formula	symmetry	method	result	experiment
Cl1 Cs1 Mo2 O8 Th1	P2₁/c	r2SCAN	magnitude of the Th quadrupole coupling constant 2030 MHz; frequency of the uppermost Th NQR line 578 MHz; main component Vzz of the EFG tensor at Cl 3.25 ×10²¹ V/m²; electric field gradient asymmetry η at the chlorine nucleus 0.44; magnitude of the Cl quadrupole coupling constant 6.43 MHz; frequency of the uppermost Cl NQR line 3.31 MHz	-
Ca2 Cd1 S6 U1	R3	r2SCAN+rVV10 shifted to the HSE06 gap	static index of refraction (electronic only) 2.53; optical dielectric constant 6.42; refractive index at 589 nm 2.85; double refraction at long wavelengths 0.007; optical birefringence at 589 nm 0.001; E_onset (direct absorption, α = 1/μm) 2.39 eV	-
Rh2 Si1	Pnma	HSE06	unit cell dimension a 5.471 Å; cell parameter along the b axis 3.905 Å; lattice constant c 7.270 Å	a = 5.41, b = 3.93, c = 7.38 Å (X-ray diffraction, on the paper's own axes)
Co3 Ga2 V3	R3m	r2SCAN	mean Bader atomic volume of vanadium 10.5 Å3; mean Bader atomic volume of cobalt 13.3 Å3; mean Bader atomic volume of gallium 13.3 Å3	-
Mn1 O6 Sn2 Zn1	R3	r2SCAN	ΔEf -1.79 eV/atom	-
Cl4 Y1	C2/m	r2SCAN+rVV10	effective electron mass at 5° to the [101̄] direction 1.1 m_0; effective electron mass at 5° to the [101] direction 8.0 m_0	-
Sr3Co2Ga3	C2/m	r2SCAN	magnetization M 0.00 μ_B/atom	-
rock-salt CrN	Fm-3m	revPBE	G (polycrystalline average) 151 GPa; polycrystalline Young's modulus E 374 GPa; effective isotropic Poisson ratio 0.237	Young's modulus = 400 GPa (B1-NaCl); CrN (Fm-3m): Poisson's ratio = 0.22 (film)